First-principles data

ordered Sr₁.₅Ca₀.₅NpN₃ in C2/m / r²SCAN / computed band gap: 0.75 eV
Hf₂TiO₆(101) surface in P2₁/c / r²SCAN / surface energy: 1.35 J m⁻²
NiCu₃ in P6₃/mmc / r²SCAN / principal component of the electric field gradient at the nickel site: 0.61 ×10²¹ V/m² / quadrupole asymmetry parameter for nickel: 0.00 / unsigned quadrupole coupling constant (QCC) of Ni: 2.40 MHz / highest ν_NQR(Ni): 1.20 MHz / principal component of the electric field gradient at the copper site: -0.65 ×10²¹ V/m² / quadrupole asymmetry parameter for copper: 0.77
amorphous Ga32Sn30Zn21Zr17 oxide / r2SCAN+rVV10 (remark: a learned potential made the glass; this method failed its lab check; its conductivities tend to be low) / AF thermal conductivity at 600 K: 0.993 W/(m·K)
Cu₉(PO₄)₈ in P1̄ / r2SCAN+U / bulk modulus K: 53 GPa
C₁₈H₂₀CdN₆O₈ in P1̄ / r2SCAN+rVV10 / principal component of the electric field gradient at the cadmium site: -6.22 ×10²¹ V/m² / quadrupole asymmetry parameter for cadmium: 0.74
AgNa₂Cl₃ in P3̄m1 / HSE06 / atomic volume: 22.3 Å³/atom
LaLuO₃ in P3m1, uniaxial strain ε = +1.5% along [112̄0] / PBEsol+SOC / computed band gap: 3.99 eV [observed: unstrained LaLuO3 (perovskite, Pnma): optical gap 5.6 eV]
PtCu2Au in Fm-3m / r²SCAN / density of states at the Fermi level with spin-orbit coupling: 0.32 per eV per atom
TlFe₂S₃ in P2₁/m / r²SCAN / mean Tl Bader volume: 31.5 Å3 / mean Fe Bader volume: 11.4 Å3 / mean S Bader volume: 28.0 Å3
Na2HBO2 in Cmcm / r²SCAN / conduction-band effective mass: 1.10 mₑ
xenotime-type HoAsO₄, fluorine substitutional on oxygen / r2SCAN with HSE06 band edges / 300 K emission peak width (FWHM) for capture of a VBM hole by the -1 charge state: 0.74 eV
cubic SiGe(110) with a tetragonal AgGaS₂(101) overlayer / r2SCAN+rVV10 with HSE06 band edges / valence band offset of AgGaS₂ with respect to SiGe: -1.14 eV / conduction band offset of AgGaS₂ with respect to SiGe: 0.12 eV
Ta₂Ru₅CuB₂ in P4/mbm / r²SCAN / partial DOS of Ta 5d states at EF per eV and Ta atom: 0.53 / partial DOS of Ru 4d states at EF per eV and Ru atom: 0.79 / partial DOS of Cu 3d states at EF per eV and Cu atom: 0.65 / partial DOS of B 2p states at EF per eV and B atom: 0.093
YSc₂B₆ in P6/mmm / r²SCAN / elastic tensor component C11: 450 GPa / elastic tensor component C12: 47.0 GPa / elastic tensor component C13: 72.8 GPa / elastic tensor component C33: 374 GPa / elastic tensor component C44: 175 GPa
Rb₃Cu₂InF₉ in C2/m / r2SCAN+U / mean Rb Bader volume: 23.0 Å3 / mean Cu Bader volume: 10.3 Å3 / mean In Bader volume: 10.9 Å3 / mean F Bader volume: 14.0 Å3
V₂NAs in P6₃/mmc, niobium substitutional on vanadium, 1/16 substitution / HSE06 / substitutional energy: 0.15 eV
LiNbFeSi(110) surface in F4̄3m, spin-restricted / r²SCAN / surface energy: 2.19 J m⁻²
CsK3S2 in P-4m2, on the lattice of CsRb3S2 / TASK / conduction-band effective mass: 0.47 mₑ
Li₂Sc₂NiPdPb₂ in P4̄m2 / r2SCAN shifted to the HSE06 gap / long-wavelength refractive index: 4.73 / electronic part of the relative permittivity (εel): 22.4 / n at 589 nm: 4.65 / Δn (long-wavelength limit): 0.031 / birefringence at 589 nm: 0.185 / direct-transition absorption onset at α = 1 × 10⁴ cm⁻¹: 0.85 eV
Mg3TeO6 in R-3, Mn on Mg's site / r2SCAN with HSE06 band edges / number of unpaired electrons in the +2 charge state: 3 / number of unpaired electrons in the +1 charge state: 4 / number of unpaired electrons in the 0 charge state: 5
KHg₂SnBr₈ in P1̄ / r2SCAN+rVV10 / total magnetic moment per atom: 0.00 μ_B/atom
InGaCrF₆ in C2 / r2SCAN+U / electron effective mass for density of states calculations: 2.6 mₑ / effective conduction band density of states (300 K): 1e+20 cm⁻³ / E(next same-spin CB) − E(lowest CB): 0.54 eV / energy separation to the opposite-spin conduction band minimum: 0.32 eV / effective mass of holes: 26 mₑ / mdh*: 13 mₑ
NaWO₂(PO₄) in P2₁/c / r²SCAN / atomic volume: 12.7 Å³/atom [observed: volume 12.79 Å³/atom (diffraction)]
Sc₃TlB in Pm3̄m / r²SCAN / rigidity modulus: 61.0 GPa / tensile modulus: 147 GPa / ν: 0.20 / D_calc: 5.69 g/cm³ / bulk modulus of elasticity: 82.3 GPa / universal elastic anisotropy index: 0.10
Ba₂Cu₃P₄ in Ibam / r²SCAN / elastic tensor component C44: 28.6 GPa / elastic tensor component C55: 54.1 GPa / elastic tensor component C66: 48.2 GPa
Co₃Si in Pm3̄m / PBEsol+DMFT / maximum dynamically screened moment of a d shell in the paramagnetic state: 0.469 Bohr magnetons / maximum instantaneous local moment of a d shell: 1.495 Bohr magnetons / quasiparticle mass enhancement 1/Z: 1.825
NaSbF₄ in P2₁/c / r2SCAN+rVV10 / monolayer ionization energy: 7.19 eV / electron affinity of an isolated layer: 2.02 eV / geometric thickness of one layer (without vdW radii): 6.15 Å / basal spacing of the crystal: 7.80 Å / shortest interatomic distance between layers: 2.61 Å
SrCa2PbTe4 in P4/mmm / r2SCAN+rVV10 / total magnetic moment per atom: 0.00 μ_B/atom
CrSnF₇ in P2₁/c / HSE06 / computed Eg (direct): 5.21 eV
Sc2ZrPd in P4/mmm / r²SCAN / enthalpy of formation: -0.43 eV atom⁻¹
C₁₄H₈N₂O₄ in Pc / r2SCAN+rVV10 / VB1–VB2 splitting: 0.00 eV